formula & space group & case & functional & remark & result & experimental value \\
\hline
Ag1 As1 Ba1 S4 & #82 & - & r2SCAN+rVV10 & - & hole effective mass m_h* in the (001) plane 2.9 m0; m_h* (∥ c) 2.3 m0 & - \\
LaNi2Pt3 & P6/mmm & - & r2SCAN & - & abs(C_Q) for Ni 6.12 MHz; highest pure quadrupole resonance frequency of nickel 3.06 MHz & - \\
Ca1 La1 Sn6 & #123 & - & r2SCAN & - & formation energy per atom -0.46 eV atom⁻¹ & - \\
Cs3 Nb1 O1 S3 & #160 & - & r2SCAN+rVV10 & - & convex hull distance ΔE_hull 0.0 meV/atom; crystal binding energy relative to isolated atoms 4.40 eV atom⁻¹; crystal density 3.84 g cm⁻³ & - \\
CaLaAsSe & R3m & at 600 K & r2SCAN+rVV10 & - & median mean free path of heat carriers 17 nm; median phonon group velocity (heat-carrying modes) 2.0 km s⁻¹; median phonon scattering time for heat-carrying modes 8.3 ps & - \\
La2 O5 Se2 Zr2 & #139 & for T = 600 K & r2SCAN & - & upper cut-off frequency enclosing 50% of the integrated spectral thermal conductivity κ(ω) 60 cm⁻¹; upper cut-off frequency enclosing 90% of the integrated spectral thermal conductivity κ(ω) 267 cm⁻¹ & - \\
Au2 Ni2 W1 & #12 & - & AM05 & - & calculated E_g 0.00 eV & - \\
Hf3RuC2N2 & R-3m & - & PET-OMat-S (machine-learned potential) & - & formation energy per atom -1.03 eV atom⁻¹ & - \\
PbUS3 & Pnma & - & r2SCAN+rVV10 & - & orbital-resolved DOS at E_F for Pb 6s (eV⁻¹ per Pb atom) 0.002; orbital-resolved DOS at E_F for Pb 6p (eV⁻¹ per Pb atom) 0.024; orbital-resolved DOS at E_F for U 6d (eV⁻¹ per U atom) 0.13; orbital-resolved DOS at E_F for U 5f (eV⁻¹ per U atom) 1.73; orbital-resolved DOS at E_F for S 3p (eV⁻¹ per S atom) 0.052 & - \\
Ba1 Cs1 P1 & #129 & - & r2SCAN & - & mean atomic volume 43.0 Å3/atom & - \\
Ga1 Ho3 S6 & #36 & - & r2SCAN & 4f levels left out & calculated E_g 2.49 eV & band gap = 3.03 eV (powder, optical absorption edge) \\
Ag1 Cl6 Ir1 K2 & #164 & - & MACE-MPA-0 (machine-learned potential) & - & lowest zone-center optical phonon frequency (negative if imaginary) -30.32 cm⁻¹ & - \\
Ge2 Hf1 O8 Si1 & #10 & - & r2SCAN & - & lowest zone-center optical phonon frequency (negative if imaginary) 121.8 cm⁻¹; directionally averaged lattice thermal conductivity κ_L at 300 K 19.25 W/m-K; κ_l,avg (300 K, no isotope scattering) 19.59 W/m-K & - \\
Cr14 Mo1 W1 & #123 & - & r2SCAN & - & density of states at the Fermi level 0.15 per eV per atom & - \\
Ba1 F7 Mg1 W1 & #14 & - & r2SCAN+U & - & convex hull distance ΔE_hull 42 meV/atom; crystal density 5.74 g cm⁻³ & - \\
Ir5 Mo1 Nb4 & #123 & - & r2SCAN & - & zz component of the Mo electric-field-gradient tensor in its principal axis system 2.67 ×10²¹ V/m²; asymmetry parameter η of the Mo EFG tensor 0.00; abs(C_Q) for Mo 1.42 MHz; highest pure quadrupole resonance frequency of molybdenum 0.425 MHz & - \\
La2Pt4InGe3 & P-4m2 & - & r2SCAN & - & bare Drude plasma energy 4.30 eV; smallest eigenvalue of the unscreened plasma frequency tensor 2.81 eV; first (lowest) plasmon energy 13.65 eV; −ε′/ε″ (633 nm) 0.11; solar absorptance at zero transmittance 43 %; luminous transmittance of a 10 nm thick film 34 % & - \\
Br2 Cs6 H3 I1 & #12 & - & r2SCAN+rVV10 & - & average electron effective mass 0.55 m0 & - \\
chalcopyrite copper indium telluride & - & - & r2SCAN with spin–orbit coupling & The undoped crystal's own electrons and holes change the coefficient by 10 μV/K or more up to 10¹⁸ per cm³ at 600 K and up to 10¹⁹ at 900 K, and the second set's often at heavier doping and lower temperature too. Those values, of which some even have their sign reversed, hang on the gap, and on giving electrons and holes the same relaxation time. r2SCAN usually makes a gap too narrow. HSE06 gives these bands a gap of 0.80 eV & intrinsic Seebeck coefficient along the a axis at 300 K -395 uV/K; intrinsic Seebeck coefficient along the a axis at 600 K -198 uV/K; intrinsic Seebeck coefficient along the a axis at 900 K -151 uV/K; Seebeck coefficient S_c of the undoped material at 300 K -376 uV/K; Seebeck coefficient S_c of the undoped material at 600 K -179 uV/K; Seebeck coefficient S_c of the undoped material at 900 K -109 uV/K & - \\
SnO(001) (P4/nmm) deposited on FeP2(101) (Pnnm) & - & - & r2SCAN+rVV10 & - & ideal work of separation (W_sep) 1.39 J m⁻²; shortest interatomic distance across the interface 2.46 Å; dipole potential step across the interface -1.36 eV & - \\
Ga1 N2 Si1 Ta4 & #187 & - & PBEsol & without LO-TO splitting & highest optical phonon frequency at Γ 599 cm⁻¹ & - \\
Cs1 Ho1 K2 O8 P2 & #164 & - & r2SCAN & - & abs(C_Q) for K 0.142 MHz; highest pure quadrupole resonance frequency of potassium 0.071 MHz; zz component of the P electric-field-gradient tensor in its principal axis system -2.62 ×10²¹ V/m²; asymmetry parameter η of the P EFG tensor 0.00 & - \\
Ge1 Sn4 Te5 & #166 & - & optB88-vdW & - & mean atomic volume 33.0 Å3/atom & - \\
F6 Hg1 Li1 Na2 & #1 & - & r2SCAN & - & m_e* at 2° from [01−1] 7.3 m0 & - \\
Na2 Np1 O3 & #12 & - & r2SCAN+U & - & n(Np 6d) per atom summed over filled states 1.5; barycentre of the filled part of the Np 6d band referenced to the valence band edge E_v -3.89 eV; n(Np 5f) per atom summed over filled states 3.8; barycentre of the filled part of the Np 5f band referenced to the valence band edge E_v -1.03 eV; n(O 2p) per atom summed over filled states 4.9; barycentre of the filled part of the O 2p band referenced to the valence band edge E_v -3.12 eV & - \\
Hf2 Si2 Ta1 W1 & #31 & SL with (m, n) = (2, 2) & PBEsol & doubtful: two programs disagree under PBEsol & optical constant k at λ = 589 nm 2.886 & - \\
C2 K1 O6 Rb2 & #12 & - & HSE06 & - & magnitude of the largest O magnetic moment within atomic spheres 0.12 μ_B & - \\
Co1 P1 Sb1 & #14 & - & r2SCAN with spin–orbit coupling & The undoped crystal's own electrons and holes change the coefficient by 10 μV/K or more up to 10¹⁸ per cm³ at 300 K, up to 10¹⁹ at 600 K and up to 10²⁰ at 900 K, and the second set's often at heavier doping and lower temperature too. Those values hang on the gap, and on giving electrons and holes the same relaxation time. r2SCAN usually makes a gap too narrow. HSE06 gives these bands a gap of 0.28 eV & Seebeck coefficient S of the undoped material at 300 K 189 uV/K; Seebeck coefficient S of the undoped material at 600 K 98 uV/K; Seebeck coefficient S of the undoped material at 900 K 60 uV/K & - \\
Mn1 Pd6 Ta1 & #123 & - & PET-OMat-S (machine-learned potential) & - & bulk modulus 167 GPa & - \\
C16H20O & #4 & - & r2SCAN+rVV10 & - & convex hull distance ΔE_hull 156 meV/atom; crystal binding energy relative to isolated atoms 4.76 eV atom⁻¹; crystal density 1.20 g cm⁻³ & - \\
Au5 Sb1 Si1 & #123 & - & r2SCAN & - & orbital-resolved DOS at E_F for Au 5d (eV⁻¹ per Au atom) 0.073; orbital-resolved DOS at E_F for Si 3p (eV⁻¹ per Si atom) 0.30; orbital-resolved DOS at E_F for Sb 5s (eV⁻¹ per Sb atom) 0.035; orbital-resolved DOS at E_F for Sb 5p (eV⁻¹ per Sb atom) 0.38 & - \\
Sc6PtSn2 & P-62m & - & r2SCAN & - & ε′(633 nm) 1.7; imaginary dielectric function ε_2(633 nm) 12 & - \\